{"formula": "Hg3MoO6", "sg": "#2", "xc": "r²SCAN+rVV10", "formation energy [eV atom⁻¹]": -1.10}
{"formula": "NbVCr", "sg": "#74", "xc": "r2SCAN", "formation energy [eV atom⁻¹]": -0.01}
{"formula": "ordered Sc3Hf0.5Zr0.5", "sg": "#2", "case": "2 + 2 superlattice", "xc": "PET-OMAD-S (machine-learned potential)", "formation energy [eV atom⁻¹]": 0.00}
{"formula": "C8H6N2O", "sg": "#14", "xc": "r²SCAN+rVV10", "formation energy [eV atom⁻¹]": -0.09}
{"formula": "Fe7Si2O12", "sg": "C2/c", "xc": "vdW-DF-cx", "remark": "doubtful: it includes the strain energy of another functional's geometry", "formation energy [eV atom⁻¹]": -1.57}
{"formula": "BaMn3NiAs3", "sg": "#129", "xc": "r2SCAN", "formation energy [eV atom⁻¹]": -0.70}
{"formula": "Na6Cd4(O2)(SO4)6", "sg": "P3", "xc": "r2SCAN", "formation energy [eV atom⁻¹]": -1.68}
{"formula": "ordered Mg0.75Hg0.25Se", "sg": "#166", "xc": "PET-OMAD-S (machine-learned potential)", "formation energy [eV atom⁻¹]": -0.93}
{"formula": "Mg2AlVO6", "sg": "#146", "xc": "r2SCAN", "formation energy [eV atom⁻¹]": -2.87}
{"formula": "LiMnOTe", "sg": "#51", "xc": "r2SCAN", "formation energy [eV atom⁻¹]": -1.40}
{"formula": "LiSn2As2", "sg": "#166", "xc": "PBE+D3", "formation energy [eV atom⁻¹]": -0.27}
{"formula": "AlB2-type NbB2", "sg": "#191", "xc": "MACE-MPA-0 (a learned potential that was trained on PBE), at its own relaxed structure and not DFT's", "formation energy [eV atom⁻¹]": -0.74, "measured": "formation enthalpy = -180 kJ/mol (one of five measurements, from −0.60 to −0.85 eV, at 298 K)"}